Crystal, Space group, Case, Theory, Remark, Result, measured
orthorhombic Sr3TeS2, "Immm, #71", S self-interstitial (S_i), r2SCAN+rVV10 with HSE06 band edges, -, transition level above valence band (0/-2) 2.24 eV; transition level below conduction band (0/-2) 0.40 eV, -
tetragonal BiIn3Pt4Ba2, "P-4m2, #115", -, r2SCAN, -, resistivity times mean free path along worst axis 77.9 ×10⁻¹⁶ Ω m², -
tetragonal In2PdAgAu2, "P-4m2, #115", -, PBEsol, -, formation energy -0.11 eV per atom, -
trigonal Pd3MnMg2, "P-3m1, #164", -, PBEsol+DMFT, not the ground state, theoretical band gap 0.00 eV, -
orthorhombic NbTi3, "Amm2, #38", -, HSE06, doubtful: it includes the strain energy of another functional's geometry, formation energy 0.09 eV per atom, -
Sc5Si3, P63/mcm, -, r2SCAN+rVV10, -, volume 19.5 Å³ per atom, -
Co4AuSe8, F-43m, -, r2SCAN, -, nearest neighbours (Co–Se) 2.36 Å; nearest neighbours (Au–Se) 2.47 Å, -
GeSi5, C2/m, -, PBEsol, without LO-TO splitting, highest zone-center phonon 498 cm⁻¹, -
tetragonal gallium(III) arsenide, "P4_2/mnm, #136", (001) in-plane biaxial strain of +2.4%, HSE06, -, "theoretical smallest direct gap 1.003 eV; energy relative to the unstrained cell 11.25 meV/atom; mean in-plane stress, positive in tension 3.026 GPa", "unstrained GaAs (zincblende, F-43m): band gap = 1.42 eV (300 K, spectroscopic ellipsometry)"
orthorhombic ordered Na0.5Li0.5CrSe2, "Imma, #74", -, r2SCAN, -, Curie temperature 167 K; mean field temperature 292 K; Curie Weiss temperature 292 K; magnon bandwidth 79 meV; spin wave stiffness 71 meV Å²; exchange stiffness 1.1 pJ/m, -
orthorhombic CuLa2N, "Cmcm, #63", -, r2SCAN, -, nearest neighbours (Cu–Cu) 2.45 Å; nearest neighbours (La–N) 2.45 Å, -
rhombohedral CrInO3, "R-3, #148", -, r2SCAN+U, -, "electrons per atom (filled shells, In 5s) 0.5; band centre from the valence band top (filled shells, In 5s) -5.82 eV; electrons per atom (filled shells, In 5p) 0.7; band centre from the valence band top (filled shells, In 5p) -4.36 eV; electrons per atom (filled shells, Cr 3d) 4.1; band centre from the valence band top (filled shells, Cr 3d) -2.18 eV", -
orthorhombic KCNS, -, -, PBEsol, -, volume 20.5 Å³ per atom, volume = 20.93 Å³/atom (diffraction)
MoMnGaC, P63mc, -, r2SCAN, -, mean Bader basin volume (Mo) 13.6 Å³; mean Bader basin volume (Mn) 10.0 Å³; mean Bader basin volume (Ga) 16.2 Å³; mean Bader basin volume (C) 9.4 Å³, -
monoclinic Bi2PmK3Se6, "C2/m, #12", -, r2SCAN+rVV10 shifted to the HSE06 gap, -, refractive index at long wavelengths 2.71; electronic permittivity 7.37; refractive index at 589 nm 3.04; birefringence at long wavelengths 0.251; birefringence at 589 nm 0.395; onset of direct absorption at 1 per μm 2.98 eV, -
C16H14N2O3S2, P-1, -, r2SCAN+rVV10 shifted to the HSE06 gap, -, refractive index at 589 nm (at 29° from a) 1.72; refractive index at 589 nm (at 42° from c) 1.87; refractive index at 589 nm (at 46° from b) 2.11, -